Calculated properties

Q: What does DFT (PBE) give for α-Ti (space group P6_3/mmc, hexagonal) (remark: without LO-TO splitting)?
A: The top zone-centre optical mode is 175 cm^-1.

Q: What does MACE-MPA-0 (machine-learned potential) give for LiAlSi (space group F-43m, cubic) (remark: without LO-TO splitting)?
A: The top zone-centre optical mode is 347 cm^-1.

Q: What does DFT (PBEsol) give for CdMgS2 (space group R3m, rhombohedral) (remark: without LO-TO splitting)?
A: The top zone-centre optical mode is 337 cm^-1.

Task: estimate the PET-OMAD-S (machine-learned potential) result for BaGe2 (space group P-3m1, trigonal) (remark: without LO-TO splitting).
Answer: top zone-centre optical mode 214 cm^-1

Task: estimate the PET-MAD-S 1.6 (machine-learned potential) result for HfTaNb2N4 (space group P-6m2, hexagonal) (remark: without LO-TO splitting).
Answer: top zone-centre optical mode 687 cm^-1

Q: What does PET-OMat-S (machine-learned potential) give for NaZnP (space group F-43m, cubic) (remark: without LO-TO splitting)?
A: The top zone-centre optical mode is 279 cm^-1.

Task: estimate the DFT (PBEsol) result for InGaO3 II (remark: without LO-TO splitting).
Answer: top zone-centre optical mode 648 cm^-1

Task: estimate the DFT (PBEsol) result for Hf2ZrCN2 (space group P3m1, trigonal) (remark: without LO-TO splitting).
Answer: top zone-centre optical mode 604 cm^-1

Task: estimate the r2SCAN+rVV10 result for ScC2O3 (space group P-1) (remark: without LO-TO splitting).
Answer: top zone-centre optical mode 1833 cm^-1

Task: estimate the r2SCAN+D4 result for Ta2O4(TeO3) (space group C2, monoclinic) (remark: without LO-TO splitting).
Answer: top zone-centre optical mode 955 cm^-1

Task: estimate the PET-OMAD-S+D3(BJ) (machine-learned potential) result for vacancy-ordered double perovskite Cs2SnCl6 (space group Fm-3m, cubic) (+1% (001) biaxial strain) (remark: without LO-TO splitting).
Answer: top zone-centre optical mode 302 cm^-1
Experimentally, unstrained Cs2SnCl6 (vacancy-ordered double perovskite, Fm-3m) has a highest zone-centre phonon of 308 cm⁻¹ (powder, Raman spectroscopy).

Q: What does DFT (PBEsol) give for Ho2MgTiO6 (space group P2_1/c, monoclinic) (remark: without LO-TO splitting)?
A: The top zone-centre optical mode is 716 cm^-1.

Task: estimate the r2SCAN+rVV10 result for TlAcSnCl6 (space group P3, trigonal) (remark: without LO-TO splitting).
Answer: top zone-centre optical mode 243 cm^-1

Task: estimate the DFT (PBE) result for B1 CsF (remark: without LO-TO splitting).
Answer: top zone-centre optical mode 99 cm^-1
In the lab, CsF (Fm-3m) shows a highest zone-centre phonon of 127 cm⁻¹ (film, far-infrared transmission).

Task: estimate the DFT (PBEsol) result for HgCdS2 (space group R3m) (remark: without LO-TO splitting).
Answer: top zone-centre optical mode 291 cm^-1

Q: What does PBE+D4 give for B2AsSb (space group P-4m2, tetragonal) (ε_biax = +3.6% in the (001) plane, all other strains zero) (remark: without LO-TO splitting)?
A: The top zone-centre optical mode is 625 cm^-1.

Task: estimate the DFT (PBEsol) result for CaGaSiH (space group P3m1, trigonal) (remark: without LO-TO splitting).
Answer: top zone-centre optical mode 1154 cm^-1

Q: What does DFT (PBEsol) give for In2AlP3 (space group I-4m2, tetragonal) (remark: without LO-TO splitting)?
A: The top zone-centre optical mode is 405 cm^-1.

Q: What does optB88-vdW give for CdZnSe2 (space group R3m) (remark: without LO-TO splitting)?
A: The top zone-centre optical mode is 201 cm^-1.

Task: estimate the DFT (PBEsol) result for delafossite CuAlO2 (space group R-3m, rhombohedral) (at 4 gigapascals) (remark: without LO-TO splitting).
Answer: top zone-centre optical mode 772 cm^-1
In experiments on CuAlO2 (delafossite, R-3m) at ambient pressure, the highest zone-centre phonon is 767 cm⁻¹ (powder, Raman spectroscopy).

Task: estimate the DFT (PBEsol) result for AlBPSb (space group P3m1) (at 9 GPa) (remark: without LO-TO splitting).
Answer: top zone-centre optical mode 723 cm^-1

Q: What does r2SCAN meta-GGA give for WOBr3 (space group C2/m, monoclinic) (remark: without LO-TO splitting)?
A: The top zone-centre optical mode is 466 cm^-1.

Q: What does PET-OMAD-S (machine-learned potential) give for ScAg4 (space group I4/m, tetragonal) (remark: without LO-TO splitting)?
A: The top zone-centre optical mode is 220 cm^-1.

Q: What does PET-OMAD-S (machine-learned potential) give for sulvanite-type Cu3NbS4 (remark: without LO-TO splitting)?
A: The top zone-centre optical mode is 422 cm^-1.
In experiments on it, the highest zone-centre phonon is 440 cm⁻¹ (infrared reflectivity).

Q: What does GFN1-xTB (tight binding) give for AsB3N4 (space group P-43m, cubic) (remark: without LO-TO splitting)?
A: The top zone-centre optical mode is 1017 cm^-1.

Task: estimate the SCAN result for antifluorite Li2S (space group Fm-3m, cubic) (shear strain of +4.5% between the [110] and [001] directions) (remark: without LO-TO splitting).
Answer: top zone-centre optical mode 404 cm^-1
In the lab, unstrained Li2S (Fm-3m) shows a highest zone-centre phonon of 373 cm⁻¹ (powder, Raman spectroscopy).

Task: estimate the DFT (PBE) result for ZnSe (at 3 gigapascals) (remark: without LO-TO splitting).
Answer: top zone-centre optical mode 212 cm^-1
In experiments on ZnSe (zinc blende, F-43m) at ambient pressure, the highest zone-centre phonon is 205 cm⁻¹ (powder, 300 K, Raman scattering).

Q: What does r2SCAN+rVV10 give for OsSbP (space group Pmn21) (remark: without LO-TO splitting)?
A: The top zone-centre optical mode is 455 cm^-1.

Q: What does r2SCAN meta-GGA give for rock-salt CaSe (space group Fm-3m) (remark: without LO-TO splitting)?
A: The top zone-centre optical mode is 187 cm^-1.
In the lab, it shows a highest zone-centre phonon of 168 cm⁻¹ (single crystal, infrared reflection).

Q: What does DFT (PBEsol) give for Be (space group P6_3/mmc, hexagonal) (at 1.5 gigapascals) (remark: without LO-TO splitting)?
A: The top zone-centre optical mode is 708 cm^-1.

Task: estimate the r2SCAN meta-GGA result for rock-salt ZrC (+1.5% (001) biaxial strain) (remark: without LO-TO splitting).
Answer: top zone-centre optical mode 427 cm^-1
Experimentally, unstrained ZrC (Fm-3m) has a zone-centre TO phonon of 13 THz (zone-centre optical mode, TO and LO not distinguished).

Task: estimate the DFT (PBEsol) result for TiTaC2 (space group R-3m, rhombohedral) (remark: without LO-TO splitting).
Answer: top zone-centre optical mode 728 cm^-1